Calculated properties

formula; symmetry; system; theory; remark; theoretical bandgap [eV]; measured
MgZnTe2; R3m; -; PBE0@PBE; -; 2.90; -
Ag1 Ca3 Li2 Sb3; Amm2, #38; -; HSE; -; 1.24; -
Cd1 S1 Se2 Zn2; I4̄m2, #119; -; PBE+D4; -; 1.05; -
Be2 H5 K1; P6mm, #183; -; HSE; -; 4.51; -
FeP2; Pnnm; on the lattice of RuP2; HSEsol; doubtful: the k-points may have missed a band edge, or a crossing of bands; 1.56; unstrained FeP2 (Pnnm): band gap 0.37 eV
La1 S3 Y1; Pnma, #62; -; HSE; -; 3.26; La1 S3 Y1 (P21/m): band gap 2.0 eV (at an unstated temperature)
CsCl-type TlBr; -; -; vdW-DF-cx; -; 1.72; band gap 2.68 eV (CsCl type, indirect)
ordered Sc₀.₅In₀.₅N; R3̄m, #166; -; r²SCAN; -; 2.26; -
F2 Hg1; Fm3̄m, #225; -; HSE06@PBE; -; 2.97; -
ordered Ge₀.₅Si₀.₅C; R3m, #160; -2.4% biaxial strain in the (11-20) plane; AM05; doubtful: the gap is so narrow that the bands may be crossed or inverted; 0.11; -
ordered Ge₀.₇₅Si₀.₂₅; Pmn2₁, #31; +1.5% uniaxial strain along [001]; DFT-LDA; doubtful: so small a gap may close between the k-points; 0.05; -
B1 PbSe; -; -; WC; -; 0.15; band gap 0.26 eV (halite, 298 K)
Hf2 O6 Pb1 Sr1; P6̄m2, #187; on the lattice of PbSrPt2O6; HSE; -; 3.91; -
Fe1 K2 O3; Cmcm, #63; -; r²SCAN; -; 0.62; -
Sc2Ge2Se2S3; P3m1; +1% biaxial strain in the (0001) plane; r2SCAN+rVV10; -; 0.98; -
ScOF; Cmcm; -; r2SCAN+D4; -; 5.16; -
rutile GeO₂; -; +1.5% biaxial strain in the (001) plane, other dimensions held; HSE06@PBE; -; 3.09; unstrained GeO2 (rutile, P42/mnm): band gap 4.68 eV (10 K, optical absorption)
ordered NaIn₀.₅Al₀.₅Te₂; I4̄, #82; -; r2SCAN+rVV10; -; 2.20; -
Ni1 Se1 Si1; Pca2₁, #29; -; HSE; -; 0.36; -
S2I2; C2; -; HSE; -; 2.20; -
Cl2 Th1; P3̄m1, #164; -; rev-vdW-DF2; -; 0.00; -
Ba2HfReO6; Fm-3m; no spin; r²SCAN; -; 0.00; -
In1 Se6 Si2 Tl1; P1, #1; start: r²SCAN; GW (G₀W₀@r2SCAN); -; 3.60; -
Cl2 In1 Tl1; C2/m, #12; -; vdW-DF-cx; -; 1.65; -
Au1 O1 Rb3; R3̄c, #167; -; HSE; -; 1.07; -
Rb2NaGaAs2; Pmma; -; HSE; -; 0.00; -
Ba7 I6 O4; C2/m, #12; -; HSE; -; 2.68; -
Ge3 P3 Rh1; Cm, #8; -; HSE; -; 1.24; -
Au1 Na2 Sb1; Cmcm, #63; -; r2SCAN+rVV10; -; 0.50; -
Li2Ba2BeSi5O14; P21; -; r²SCAN; -; 5.33; -
Al1 As1 B1 N1; R3m, #160; -; mBJ; -; 1.15; -
PbGeSi6C6Sn2; Pm; sheet, 1 layer; rVV10; -; 0.00; -